Computed values

LDA predicts that HfPdGe (space group F-43m) (remark: without LO-TO splitting) has a highest phonon wavenumber at q = 0 (without LO–TO splitting) of 213 1/cm.
r2SCAN predicts that the (001) surface of ZrNiGe2 (space group P4/nmm) has a work function of 4.40 eV.
r2SCAN gives KHgPdF6 (space group C2) a computed minimum direct band gap of 1.33 eV and a computed energy gap including spin-orbit interaction of 1.31 eV.
r2SCAN+U predicts that NiSnSi₂O₇ (space group #5) has a magnetic moment of 0.00 μB per atom.
r2SCAN shifted to the HSE06 gap predicts that Li₅InCl₈ (space group #216) has a refractive index in the long-wavelength limit of 1.70, a high-frequency dielectric constant of 2.90, a real part of the complex refractive index at 589 nm of 1.73, an Abbe number Vd of 39, a direct absorption edge (α = 1 μm⁻¹) of 4.43 eV and a computed blueshift of the absorption onset from the bandgap of 0.55 eV.
r2SCAN, intrinsic part, bands filled at 300 K gives Hf₃NiN (space group #63) an unconventional spin Hall conductivity (r²SCAN, spin polarisation along the spin flow) of 92 ħ/e S/cm and a spin Hall conductivity σSH from the r2SCAN meta-GGA of -128 ħ/e S/cm.
r2SCAN+rVV10 gives AlV2Te4 (space group Fd-3m) a quadrupole asymmetry parameter for tellurium of 0.00.
r2SCAN predicts that TaMn₁₂ (space group #42) has a number of 5d electrons per tantalum atom in filled states of 4.2, a Ta 5d-band center vs. EF (occupied states) of -1.98 eV, a number of 3d electrons per manganese atom in filled states of 5.7 and a Mn 3d-band center vs. EF (occupied states) of -3.01 eV.
optB86b-vdW gives La₂PtCuP₂ (space group #187) a cell volume per atom of 20.6 Å^3/atom.
r2SCAN+rVV10 predicts that Ba₂MgBi₃ (space group #62) has an EFG Vzz (Mg) of 0.58 ×10²¹ V/m², a quadrupole asymmetry parameter for magnesium of 0.75, an absolute value of eQV_zz/h at the magnesium nucleus of 2.81 MHz and a highest-frequency Mg NQR line of 0.774 MHz.
r2SCAN+U predicts that CuCd₄O₅ (space group #12) has a computed minimum direct band gap of 0.22 eV.
r2SCAN gives BaTm2CuO5 (space group Pnma) a cell volume per atom of 13.1 Å^3/atom. Measurements on BaTm2CuO5 (Pnma) find a volume of 13.39 Å³/atom (diffraction).